DFT results

At the optB88-vdW level, a (100) slab of Au4 In1 Sb2 Sn1 (No. 139) (11.3 Å slab) (remark: doubtful: it includes the strain energy of another functional's geometry) shows an E_surf of 0.47 J m⁻².
According to PBEsol+DMFT, Ta2Zr2Ru (I4/mmm) (on the lattice of Ta2Nb2Ru) has a long-time d-shell moment in the paramagnet (maximum over sites) of 0.083 μB, a max. d-shell μ_inst of 1.504 μB and a ratio of the quasiparticle effective mass to the band mass of 1.018.
At the r2SCAN level, silver aluminum sulfide (AgAlS2) (No. 156) (biaxially strained by +3% in the (0001) plane) shows a perpendicular strain ε_⊥ along the (0001) normal of -1.620 %.
According to r2SCAN+rVV10, bismuth sulfide (Bi2S3) (No. 167) has a Pugh's ratio B/G of 5.32, a longitudinal wave speed c_L of 3.41 km s⁻¹, a transverse sound velocity of 1.32 km s⁻¹, a v_m of 1.50 km s⁻¹, a Θ_D of 148 K and a minimum lattice contribution to the thermal conductivity of 0.37 W m⁻¹ K⁻¹. In the lab, Bi2S3 (Pnma) shows a longitudinal speed of sound of 2.864 km/s, a transverse speed of sound of 1.6 km/s and a mean speed of sound of 1.781 km/s.
At the r2SCAN with HSE06's shift level, amorphous Ge47In9S30Te14 (remark: a learned potential made the glass) shows a refractive index at a wavelength of 1550 nm of 4.124.
At the r2SCAN+rVV10 with HSE06 band edges level, a Cd-on-Sn antisite defect (Cd_Sn) in cadmium tin phosphide chalcopyrite (at the defect's most favorable μ limit) shows an E_form (E_F at midgap) of 1.31 eV.
At the r2SCAN level, F6 Ge1 Pd1 (No. 163) shows a vibrational free energy at 50 K of 58 meV per atom, a vibrational free energy at 100 K of 56 meV per atom, a vibrational free energy at 200 K of 45 meV per atom, a vibrational free energy at 298 K of 26 meV per atom, a vibrational free energy at 600 K of -70 meV per atom and a vibrational free energy at 1000 K of -253 meV per atom.
According to r2SCAN, Al2 Au2 Sc1 (No. 129) has a main component V_zz of the EFG tensor at Sc of 2.03 ×10²¹ V/m², a Sc-site field-gradient asymmetry parameter of 0.00, an unsigned quadrupole coupling constant (QCC) of Sc of 10.8 MHz and a highest Sc NQR frequency of 2.31 MHz.
According to r2SCAN+rVV10 with HSE06 band edges, Ir (111) deposited on X1 oxyorthosilicate-structured La2SiO5 (100) has a Schottky barrier to the conduction band of 3.54 eV.
According to r2SCAN + spin-orbit coupling, cesium platinide (Cs2Pt) (No. 194) (remark: The undoped crystal's own electrons and holes change the coefficient by 10 μV/K or more up to 10¹⁸ per cm³ at 900 K, and the second set's often at heavier doping and lower temperature too. Those values hang on the gap, and on giving electrons and holes the same relaxation time. HSE06 gives these bands a gap of 2.17 eV; The holes are so heavy that they may hop rather than move in bands, which the calculation assumes) has a thermopower S (undoped, T = 900 K) of -898 uV/K.
According to vdW-DF-cx, Ag1 Al1 Se3 Zn1 (No. 8) (remark: doubtful: it includes the strain energy of another functional's geometry) has a formation energy per atom of -0.57 eV atom⁻¹.
At the r2SCAN level, Sc2InPuO8 (Cmmm) shows a Pu–O nearest-neighbor distance of 1.97 angstrom, a Sc–O nearest-neighbor distance of 2.02 angstrom and an In–O nearest-neighbor distance of 2.06 angstrom.
At the r2SCAN+U level, Au2 Ga1 Ni1 O6 (No. 15) (T = 600 K) shows a phonon frequency below which 50% of the heat is carried for a grain size of 100 nm of 73 cm⁻¹ and a phonon frequency below which 90% of the heat is carried for a grain size of 100 nm of 160 cm⁻¹.
At the r2SCAN+rVV10 level, SiO2 (100) [I-42d] deposited on monolayer WSe2 (remark: an idealized interface; this method failed its lab check) shows a relaxed-ion A/C of the interface of 4.6 m²/F and an extra SiO₂-equivalent thickness with electronic and lattice screening of 1.6 angstrom.
According to r2SCAN, Cl1 Cs1 F8 H2 (No. 2) has a Cs 5p orbital occupancy per atom of 6.0, a mean energy of the filled cesium 5p states measured from the valence band edge of -4.49 eV, a H 1s orbital occupancy per atom of 0.2, a mean energy of the filled hydrogen 1s states measured from the valence band edge of -5.87 eV, a Cl 3p orbital occupancy per atom of 2.5 and a mean energy of the filled chlorine 3p states measured from the valence band edge of -7.84 eV.
According to PBEsol, the (010) surface of TiVO4 (P21/m) (5.5 Å film) has an E_vac − E_VBM of 4.89 eV.